DFT results

crystal, symmetry, case, theory, remark, result, measured
CuCdMnPtO6, Pmma, -, r2SCAN+rVV10, -, computed band gap 0.13 eV, -
trigonal SrZn2N2, P-3m1, -, r2SCAN meta-GGA, -, r2SCAN gap without the coupling 0.94 eV, band gap 1.6 eV (powder)
SiSe2, P21/c, "Si vacancy, site 4e at 0.16 0.15 0.28", HSE06 hybrid DFT, further charges may be stable, transition level above valence band (+2/0) 0.03 eV; transition level below conduction band (+2/0) 3.06 eV; transition level above valence band (0/-2) 2.38 eV; transition level below conduction band (0/-2) 0.71 eV, -
Cu2Zn0.25Mn0.75SiSe4, Pmn2_1, chemically disordered alloy, r2SCAN meta-GGA, -, mean sizes of spin moments in atomic spheres (Mn) 4.26 μB, -
hexagonal Sc3Zr, P-6m2, -, r2SCAN meta-GGA, -, resistivity times mean free path along worst axis 25.3 ×10⁻¹⁶ Ω m²; spin polarisation of current 8 %, -
indium monophosphide (InP), -, chromium interstitial defect, r2SCAN+rVV10 with HSE06 band edges, further charges may be stable, zero phonon line (electron capture at charge +2) 1.18 eV; relaxation energy (electron capture at charge +2) 0.16 eV; mean phonon energy (electron capture at charge +2) 32 meV; lower bound on the Huang Rhys factor (electron capture at charge +2) 5.0; classical barrier to nonradiative capture (electron capture at charge +2) 1.62 eV; emission peak if radiative (electron capture at charge +2) 1.02 eV, -
Hf4TaSe10, P-3m1, "neutral F interstitial, 45-atom cell", HSE12s, -, density of states within about 0.4 eV of the Fermi level 0.182 states/eV per atom, -
triclinic C15H10Br2ClHgN3O, P-1, -, r2SCAN+rVV10, -, mean Bader basin volume (Hg) 24.8 Å³; mean Bader basin volume (C) 9.5 Å³; mean Bader basin volume (O) 17.3 Å³; mean Bader basin volume (N) 14.2 Å³; mean Bader basin volume (H) 5.9 Å³; mean Bader basin volume (Br) 37.5 Å³, -
tetragonal La2TiPd3Ge4, P-4m2, -, r2SCAN meta-GGA, -, elastic constant (C11) 160 GPa; elastic constant (C12) 78.9 GPa; elastic constant (C13) 93.7 GPa; elastic constant (C33) 152 GPa; elastic constant (C44) 48.8 GPa; elastic constant (C66) 36.9 GPa, -
monoclinic ScCuZn3, P2_1/m, -, r2SCAN meta-GGA, -, resistivity times mean free path along worst axis 17.4 ×10⁻¹⁶ Ω m², -
orthorhombic BaLaAl, Imm2, -, r2SCAN meta-GGA, -, largest spin moment within a sphere 0.18 μB, -
glauberite sodium calcium sulfate, -, -, HSE06 hybrid DFT, -, electronic permittivity 2.32; refractive index 1.52; birefringence 0.025; reflectance below the gap 0.043; electronic polarisability 12.0 Å³ per formula unit, "refractive index 1.535 (glauberite, single crystal, at 589 nm, optically anisotropic), size of the birefringence 0.021 (glauberite, single crystal, at 589 nm)"